formula; symmetry; case; expt.; method; result
1T-titanium ditelluride (TiTe2); P-3m1, #164; -; -; PBEsol+DMFT; electronic heat capacity coefficient γ 3.768 mJ/(mol K²)
Gd2Ag; I4/mmm, #139; -; -; r²SCAN; "energy above hull 0.0 meV/atom; cohesive energy 3.84 eV/atom; states at Fermi level 0.69 per eV per atom; unenhanced Sommerfeld coefficient 4.86 mJ/(mol K²); density 8.56 g/cm³"
LaNi2Ga; P63/mmc, #194; -; -; PBEsol+DMFT; electronic heat capacity coefficient γ 9.820 mJ/(mol K²)
SrPdIn4; Cmcm, #63; -; -; r²SCAN; "vibrational entropy (50 K) 50.4 J/(mol K); vibrational entropy (100 K) 123.0 J/(mol K); vibrational entropy (200 K) 217.2 J/(mol K); vibrational entropy (298 K) 274.8 J/(mol K); vibrational entropy (600 K) 378.0 J/(mol K); vibrational entropy (1000 K) 454.2 J/(mol K)"
LaCd11Zn; C2/m, #12; element: La; -; a learned potential, harmonic, at constant volume, without any electrons' part, on a structure that the potential relaxed and DFT didn't; harmonic heat capacity at 298 K by a learned potential 318 J/(mol K)
delta′-NbN; P63/mmc; at 5 GPa; "NbN (cubic B1, Fm-3m) at ambient pressure: linear thermal expansion coefficient = 10 10⁻⁶/K (273 to 1273 K); NbN (fcc, Fm-3m) at ambient pressure: linear thermal expansion coefficient = 10.1 10⁻⁶/K; NbN (phase not stated) at ambient pressure: linear thermal expansion coefficient = 10.1 10⁻⁶/K (293 to 543 K), heat capacity = 10.41 cal/(mol K) (293 K)"; GGA-PBEsol; "lowest optical phonon at the zone centre (negative if imaginary) 182.6 cm⁻¹; mean linear thermal expansion coefficient at 300 K 4.343 10⁻⁶/K; thermal expansion coefficient across the c axis at 300 K 5.735 10⁻⁶/K; thermal expansion coefficient along the c axis at 300 K 1.560 10⁻⁶/K; mean Grüneisen parameter at 300 K 1.613; heat capacity at constant pressure at 300 K 36.64 J/(mol K)"
V4AuC2S; P-6m2; -; -; PBEsol+DMFT; electronic heat capacity coefficient γ 16.880 mJ/(mol K²)
potassium tetraselenoantimonate (K3SbSe4); R3c, #161; -; -; r2SCAN+rVV10; "vibrational entropy (50 K) 65.6 J/(mol K); vibrational entropy (100 K) 152.8 J/(mol K); vibrational entropy (200 K) 272.0 J/(mol K); vibrational entropy (298 K) 347.2 J/(mol K); vibrational entropy (600 K) 484.8 J/(mol K); vibrational entropy (1000 K) 585.6 J/(mol K)"
2H-NbSe2; P63/mmc; -; Sommerfeld coefficient = 19.08 mJ/(mol K²) (from 0.6 to 10 K, by relaxation calorimetry, on a single crystal), density = 6.25 g/cm³; r2SCAN+rVV10; "energy above hull 0.0 meV/atom; cohesive energy 5.07 eV/atom; states at Fermi level 0.33 per eV per atom; unenhanced Sommerfeld coefficient 2.34 mJ/(mol K²); density 6.21 g/cm³"
tin disulfide (SnS2); Fd-3m, #227; -; "SnS2 (P-3m1): heat capacity = 70.1 J/(mol K) (298.15 K); SnS2 (hexagonal, P-3m1): standard entropy = 87.4 J/(mol K) (298 K)"; r²SCAN; "lowest optical phonon at the zone centre (negative if imaginary) 63.94 cm⁻¹; mean linear thermal expansion coefficient at 300 K 9.035 10⁻⁶/K; mean Grüneisen parameter at 300 K 0.772; heat capacity at constant pressure at 300 K 68.40 J/(mol K); entropy at 298.15 K 86.88 J/(mol K)"
Zn5Ga7; C2/m, #12; -; -; r²SCAN; "energy above hull 109 meV/atom; cohesive energy 2.16 eV/atom; states at Fermi level 0.32 per eV per atom; unenhanced Sommerfeld coefficient 9.0 mJ/(mol K²); density 6.96 g/cm³"
rock-salt TiC; Fm-3m; -; heat capacity = 33.62 J/(mol K) (298.15 K); r2SCAN, harmonic, at constant volume; harmonic heat capacity at 298 K by r2SCAN 33.8 J/(mol K)
ScTi; Pbcm, #57; -; -; r²SCAN; "energy above hull 46 meV/atom; cohesive energy 4.31 eV/atom; states at Fermi level 0.27 per eV per atom; unenhanced Sommerfeld coefficient 1.28 mJ/(mol K²); density 3.59 g/cm³"
WMoRu2; P4/mmm; -; -; PET-OMAD-S (machine-learned potential); "lowest optical phonon at the zone centre (negative if imaginary) 110.2 cm⁻¹; mean linear thermal expansion coefficient at 300 K 8.701 10⁻⁶/K; mean Grüneisen parameter at 300 K 2.876; heat capacity at constant pressure at 300 K 97.28 J/(mol K); entropy at 298.15 K 140.36 J/(mol K)"
θ-Fe4Al13; -; -; density = 3.847 g/cm³ (monoclinic, single crystal); r²SCAN; "energy above hull 0.0 meV/atom; cohesive energy 4.07 eV/atom; states at Fermi level 0.21 per eV per atom; unenhanced Sommerfeld coefficient 8.3 mJ/(mol K²); density 3.98 g/cm³"
AgAsS; Pnma, #62; -; -; r²SCAN; "isochoric heat capacity (50 K) 29.7 J/(mol K); isochoric heat capacity (100 K) 48.9 J/(mol K); isochoric heat capacity (200 K) 65.1 J/(mol K); isochoric heat capacity (298 K) 69.9 J/(mol K); isochoric heat capacity (600 K) 73.5 J/(mol K); isochoric heat capacity (1000 K) 74.4 J/(mol K)"
Al2Ru; P4/mmm, #123; -; Al2Ru (orthorhombic TiSi2 type, Fddd): heat capacity = 62.01 J/(mol K) (ceramic, 300 K, laser flash); GGA-PBEsol; "lowest optical phonon at the zone centre (negative if imaginary) 124.0 cm⁻¹; mean linear thermal expansion coefficient at 300 K 8.959 10⁻⁶/K; mean Grüneisen parameter at 300 K 1.710; heat capacity at constant pressure at 300 K 66.69 J/(mol K); entropy at 298.15 K 69.75 J/(mol K)"
Rb2PbIBr6; P-1, #2; -; -; r2SCAN+rVV10; "energy above hull 105 meV/atom; cohesive energy 2.58 eV/atom; states at Fermi level 0.24 per eV per atom; unenhanced Sommerfeld coefficient 5.6 mJ/(mol K²); density 4.53 g/cm³; formation energy with spin-orbit coupling -1.051 eV/atom"
Hf2MoCu; Fm-3m, #225; -; -; GGA-PBEsol; "lowest optical phonon at the zone centre (negative if imaginary) 145.6 cm⁻¹; mean linear thermal expansion coefficient at 300 K 8.002 10⁻⁶/K; mean Grüneisen parameter at 300 K 1.623; heat capacity at constant pressure at 300 K 99.04 J/(mol K); entropy at 298.15 K 150.88 J/(mol K)"
HfTiTa2Ge2; P4mm, #99; -; -; PBEsol+DMFT; electronic heat capacity coefficient γ 7.398 mJ/(mol K²)
TaWNi14; P4/mmm, #123; -; -; r²SCAN; "energy above hull 35 meV/atom; cohesive energy 5.14 eV/atom; states at Fermi level 0.79 per eV per atom; unenhanced Sommerfeld coefficient 29.6 mJ/(mol K²); density 11.03 g/cm³; formation energy with spin-orbit coupling -0.070 eV/atom"
Y7SbS5; Cmcm, #63; -; -; r²SCAN; "energy above hull 4 meV/atom; cohesive energy 5.52 eV/atom; states at Fermi level 0.57 per eV per atom; unenhanced Sommerfeld coefficient 17.6 mJ/(mol K²); density 5.02 g/cm³; formation energy with spin-orbit coupling -1.967 eV/atom"
titanium trialuminide (TiAl3); Fmmm, #69; -; -; PBEsol+DMFT; electronic heat capacity coefficient γ 4.492 mJ/(mol K²)
Ir2TaAl; P4/mmm, #123; -; -; r²SCAN; "energy above hull 0.0 meV/atom; cohesive energy 7.35 eV/atom; states at Fermi level 0.38 per eV per atom; unenhanced Sommerfeld coefficient 3.64 mJ/(mol K²); density 16.83 g/cm³; formation energy with spin-orbit coupling -0.887 eV/atom"
Ni3V2O8; Cmce; -; volume = 10.65 Å³/atom (diffraction), density = 4.86 g/cm³ (powder, X-ray density, X-ray and neutron diffraction), bulk modulus = 139 GPa (orthorhombic kagome staircase, 300 K, high-pressure synchrotron powder XRD); r2SCAN+U; "volume at 300 K 10.81 Å³/atom; density at 300 K 4.80 g/cm³; static bulk modulus 142 GPa; bulk modulus at 0 K 139 GPa; bulk modulus at 300 K 137 GPa; heat capacity at constant pressure at 300 K 242 J/(mol K)"
Y3IrPt2Zn3; P-62m, #189; -; -; r²SCAN; "energy above hull 14 meV/atom; cohesive energy 4.85 eV/atom; states at Fermi level 0.55 per eV per atom; unenhanced Sommerfeld coefficient 11.61 mJ/(mol K²); density 9.96 g/cm³; formation energy with spin-orbit coupling -0.909 eV/atom"
Bi3SbSe6; P21/m, #11; -; -; r2SCAN+rVV10, harmonic, at constant volume; harmonic heat capacity at 298 K by r2SCAN 243 J/(mol K)
BaCa2Si2; P21/m, #11; -; -; r²SCAN; "energy above hull 99 meV/atom; cohesive energy 3.57 eV/atom; states at Fermi level 0.27 per eV per atom; unenhanced Sommerfeld coefficient 3.15 mJ/(mol K²); density 3.01 g/cm³"
Sr3ZnRhO6; R-3c; -; -; r²SCAN; "energy above hull 0.0 meV/atom; cohesive energy 4.94 eV/atom; states at Fermi level 0.42 per eV per atom; unenhanced Sommerfeld coefficient 10.9 mJ/(mol K²); density 5.93 g/cm³"
FePd5Pt6; Cmmm, #65; -; -; r²SCAN; "energy above hull 4 meV/atom; cohesive energy 5.07 eV/atom; states at Fermi level 0.94 per eV per atom; unenhanced Sommerfeld coefficient 26.5 mJ/(mol K²); density 16.32 g/cm³; formation energy with spin-orbit coupling -0.125 eV/atom"
La4AgSn8; Pmm2, #25; -; -; r²SCAN; "energy above hull 24 meV/atom; cohesive energy 4.10 eV/atom; states at Fermi level 0.43 per eV per atom; unenhanced Sommerfeld coefficient 13.3 mJ/(mol K²); density 7.07 g/cm³; formation energy with spin-orbit coupling -0.666 eV/atom"
SrNi2P4; Fddd; -; -; r²SCAN; "isochoric heat capacity (50 K) 30.1 J/(mol K); isochoric heat capacity (100 K) 78.4 J/(mol K); isochoric heat capacity (200 K) 133.0 J/(mol K); isochoric heat capacity (298 K) 153.3 J/(mol K); isochoric heat capacity (600 K) 168.7 J/(mol K); isochoric heat capacity (1000 K) 172.2 J/(mol K)"